Calculated properties

[HSE06 hybrid DFT] Li₂SeO₄·H₂O (P2₁, monoclinic): calculated band gap = 6.40 eV
[HSE06 hybrid DFT] Li₁₂Mn₂O₉ (P1, triclinic): calculated least direct gap = 2.61 eV
[r²SCAN shifted to the HSE06 gap + spin-orbit coupling] La₂BiH₂I (P3̄m1, trigonal): calculated onset above band gap = 0.09 eV, onset of direct absorption at 10 per μm = 1.70 eV, direct absorption at 589 nm = 21 per μm, efficiency of an ideal solar cell 0.5 μm thick by direct absorption = 30.2 %
[r2SCAN meta-GGA] Sr₂Ru₂GeSi (P4mm, tetragonal): field gradient Vzz (Ru) = 8.59 ×10²¹ V/m², field gradient's asymmetry (Ru) = 0.16, quadrupole coupling size (Ru) = 95.5 MHz, highest NQR line (Ru) = 28.5 MHz, field gradient Vzz (Ge) = 1.97 ×10²¹ V/m², field gradient's asymmetry (Ge) = 0.00
[r²SCAN with HSE06's shift] glassy Ga₀.₄₇Zn₀.₂₇Al₀.₁₄In₀.₁₂O₁.₃₆ (remark: a learned potential made the glass): refractive index at 633 nm = 1.895
[HSE06+D3] NiTe₇O₁₅ (P1, triclinic): calculated least direct gap = 2.30 eV, density = 5.72 g/cm³, energy above competing phases = 92 meV/atom
[r²SCAN+rVV10] C₄H₆AgN₃ (Pna2₁, orthorhombic): calculated band gap = 3.78 eV
[r2SCAN meta-GGA] HfCo₄Ga (F4̄3m, cubic): magnetisation = 0.93 T, spin polarisation at Fermi level = -29 %
[r2SCAN meta-GGA] Au₃AlSn (C2/m, monoclinic): unscreened plasma energy of free electrons = 5.56 eV, least unscreened plasma energy over polarisations = 4.80 eV, lowest plasmon = 10.60 eV, plasmonic quality −ε1/ε2 at 633 nm = 1.0, sunlight absorbed by an opaque piece = 25 %, daylight through a 10 nm film = 25 %
[r2SCAN meta-GGA] Ta4CrFe3 (P4/mmm): elastic constant (C11) = 363 GPa, elastic constant (C12) = 146 GPa, elastic constant (C13) = 141 GPa, elastic constant (C33) = 334 GPa, elastic constant (C44) = 78.9 GPa, elastic constant (C66) = 78.0 GPa
[r2SCAN meta-GGA] Sr₃AgAl₄ (Pmmn, orthorhombic): states at the Fermi level per eV per atom of its element (Sr 4d) = 0.35, states at the Fermi level per eV per atom of its element (Ag 4d) = 0.080, states at the Fermi level per eV per atom of its element (Al 3p) = 0.47
[r²SCAN+rVV10] MnTeS (P2/m, monoclinic): mean Bader basin volume (Mn) = 10.7 Å³, mean Bader basin volume (Te) = 31.8 Å³, mean Bader basin volume (S) = 23.7 Å³
[r2SCAN meta-GGA] Sc₆IrGa₃ (P2₁/m, monoclinic): net magnetic moment = 0.00 μB/atom
[r2SCAN meta-GGA] Hf₂ZrRu (P4/mmm, tetragonal): permittivity at 633 nm (ε1) = 1.1, permittivity at 633 nm (ε2) = 23
[r²SCAN+D3] Ba₂HgS₅ (Pnma, orthorhombic): formation energy = -1.39 eV/atom
[r²SCAN+U] Ca3CoRhO6 (C2/c): electron mass (at 9° from [10−1]) = 5.2 m_e, electron mass (at 26° from the normal to the ab plane) = 6.7 m_e
[r2SCAN meta-GGA] Si₅P₆H₂ (I4̄3m, cubic): volume = 19.8 Å³/atom
[r2SCAN meta-GGA] GaPOS3 (P1): field gradient Vzz (Ga) = -3.29 ×10²¹ V/m², field gradient's asymmetry (Ga) = 0.88, quadrupole coupling size (Ga) = 13.6 MHz, highest NQR line (Ga) = 7.62 MHz, field gradient Vzz (P) = 0.65 ×10²¹ V/m², field gradient's asymmetry (P) = 0.93
[r²SCAN+U] MgMo2O5 (Cmcm): net magnetic moment = 0.00 μB/atom
[r2SCAN meta-GGA] Mg₂Pb (Pnma, orthorhombic): unscreened plasma energy of free electrons = 3.52 eV, least unscreened plasma energy over polarisations = 3.06 eV, lowest plasmon = 12.08 eV, sunlight absorbed by an opaque piece = 40 %, daylight through a 10 nm film = 9 %, width of hyperbolic range = 0.00 eV
[r2SCAN meta-GGA] KLu₃F₁₀ (P6₃mc, hexagonal): volume = 13.0 Å³/atom; vs lab value: volume = 13.16 Å³/atom (293 K, diffraction)
[r2SCAN meta-GGA] CeNiSn (Pnma, orthorhombic): volume = 21.6 Å³/atom; vs lab value: volume = 21.77 Å³/atom (diffraction)
[r²SCAN+rVV10] glassy Se₀.₇Sb₀.₁₆As₀.₁₄ (remark: a learned potential made the glass; this method failed its lab check; its conductivities tend to be low): Allen-Feldman thermal conductivity (100 K) = 0.134 W/(m K), Allen-Feldman thermal conductivity (150 K) = 0.140 W/(m K), Allen-Feldman thermal conductivity (200 K) = 0.143 W/(m K), Allen-Feldman thermal conductivity (250 K) = 0.144 W/(m K), Allen-Feldman thermal conductivity (400 K) = 0.146 W/(m K), Allen-Feldman thermal conductivity (500 K) = 0.146 W/(m K)
[r²SCAN+U] Ca₅CoO₆ (C2/m, monoclinic): vibrational free energy (50 K) = 54 meV/atom, vibrational free energy (100 K) = 53 meV/atom, vibrational free energy (200 K) = 44 meV/atom, vibrational free energy (298 K) = 27 meV/atom, vibrational free energy (600 K) = -66 meV/atom, vibrational free energy (1000 K) = -245 meV/atom